DFT-LDA gives a nanosheet of germanium carbide (space group P6$_{3}$/mmc, hexagonal) (1 layer) a cleavage energy of 0.21 J/m2.
r²SCAN predicts that Li$_{3}$Ni$_{4}$SnO$_{8}$ (space group C2/m, monoclinic) has a calculated density of 5.70 g/cm³, an E$_{compound}$ − E$_{competing}$ phases of 22 meV/atom, a cohesive energy per atom of 4.66 eV atom⁻¹ and a DOS at the Fermi level of 0.22 per eV per atom.
r2SCAN+U gives MgFeV$_{2}$O$_{8}$ (space group P-1, triclinic) a net spin moment of 0.00 μB/atom.
r2SCAN+rVV10 predicts that BiO(IO3) (space group P21/c) has a frequency of the lowest-lying optic mode at the zone centre of 50 cm-1, a maximum zone-center phonon frequency with LO-TO splitting of 786 cm-1 and a lowest principal value of static ε$_{r}$ of 18.42.
GGA-PBEsol predicts that Hf$_{2}$TiSiO$_{8}$ (space group Cmm2, orthorhombic) has a ⟨ε$_{∞}$⟩ of 5.246 and a zero-frequency electronic refractive index (directional average) of 2.290.
r2SCAN+rVV10 gives TlCrS$_{2}$ (space group R3m, rhombohedral) a maximum eigenvalue of the hole effective-mass tensor of 1.40 m₀, a vertical energy spacing from the valence band edge to the next band below of 0.86 eV, a minimum interband spacing to the next-higher band over near-edge electron states of 1.42 eV and a minimum energy spacing between the highest and second-highest valence bands near the band edge of 0.73 eV.
r²SCAN gives CsBiHf$_{2}$O$_{6}$ (space group Pmm2, orthorhombic) a volume of 14.7 Å³ per atom.
r2SCAN+rVV10 gives KBa$_{2}$BiO (space group P4/mmm, tetragonal) a calculated density of 5.79 g/cm³, an E$_{compound}$ − E$_{competing}$ phases of -7 meV/atom and a cohesive energy per atom of 3.86 eV atom⁻¹.
GGA-PBE predicts that RbGd$_{2}$F$_{7}$ (space group Cmmm, orthorhombic) has a volume of 18.8 Å³ per atom.
PET-MAD-S 1.6+D3(BJ) (machine-learned potential) gives a sheet of Ga2TeSe (space group R3m) (4 layers) a cleavage energy of 0.29 J/m2.
r²SCAN predicts that Pa$_{3}$Mn$_{2}$ (space group P-1, triclinic) has a maximum on-site magnetic moment of 2.81 μB, a spontaneous magnetization of 0.15 T and a Fermi-level spin polarization magnitude of 10 %.
GGA-PBE predicts that NaBa$_{4}$Sb$_{3}$O$_{12}$ (space group Im-3m, cubic) has a calculated density of 6.33 g/cm³, an E$_{compound}$ − E$_{competing}$ phases of -12 meV/atom and a cohesive energy per atom of 4.81 eV atom⁻¹. In experiments on it, the density is 6.65 g/cm³ (cubic).
r2SCAN+U gives cobaltous oxide (space group C222$_{1}$, orthorhombic) a calculated energy band gap of 2.56 eV.
rigid-ion Morse (force field) predicts that the (100) surface of ZrTiO4 (space group C2/m) (15.6 Å film) has a γ$_{surf}$ of 1.28 J/m2.
r²SCAN gives CuInTe2 (space group I-42d) a calculated density of 5.94 g/cm³, an E$_{compound}$ − E$_{competing}$ phases of -31 meV/atom and a cohesive energy per atom of 3.07 eV atom⁻¹. As measured, it has a density of 6.1 g/cm³ (chalcopyrite) and a cohesive energy of 2.78 eV per atom (mass spectrometry).
HSE gives SrBiO$_{3}$ (space group R-3, rhombohedral) a calculated energy band gap of 1.50 eV.
GGA-PBE predicts that Ta7Ir6B7 (space group P-6) has a calculated density of 16.57 g/cm³, an E$_{compound}$ − E$_{competing}$ phases of 71 meV/atom, a cohesive energy per atom of 7.90 eV atom⁻¹ and a DOS at the Fermi level of 0.46 per eV per atom.
PET-OMat-S (machine-learned potential) predicts that Ge$_{2}$SiC (space group P-4m2, tetragonal) (+1.5% biaxial strain in the (001) plane) has an E$_{strain}$ of 3.872 meV/atom and a mean in-plane stress (negative in compression) of 2.548 GPa.
r²SCAN gives CuHgMn$_{2}$O$_{6}$ (space group C2/m, monoclinic) a maximum on-site magnetic moment of 2.45 μB and a spontaneous magnetization of 0.40 T.
r²SCAN gives Hg8Sb3O4F15 (space group P-1) a calculated density of 6.72 g/cm³, an E$_{compound}$ − E$_{competing}$ phases of 33 meV/atom and a cohesive energy per atom of 2.88 eV atom⁻¹.
r²SCAN gives Li$_{4}$Nb$_{2}$O$_{5}$ (space group Pmm2, orthorhombic) a calculated density of 4.27 g/cm³, an E$_{compound}$ − E$_{competing}$ phases of 107 meV/atom and a cohesive energy per atom of 5.36 eV atom⁻¹.
r2SCAN+rVV10 predicts that Sn(NH3)2Br2 (space group Fmm2) has a calculated density of 3.23 g/cm³, an E$_{compound}$ − E$_{competing}$ phases of 1 meV/atom and a cohesive energy per atom of 3.28 eV atom⁻¹.
GGA-PBE predicts that cubic zinc monoselenide (at 0.5 GPa) has a volume of 23.4 Å³ per atom. When ZnSe (F-43m) at ambient pressure is measured, the volume is 22.55 Å³/atom (diffraction).
PBE+D3(BJ) gives a nanosheet of ZrSnSSe$_{3}$ (space group Cm, monoclinic) (1 layer) a hole conductivity effective mass (directional harmonic mean) of 0.294 m₀.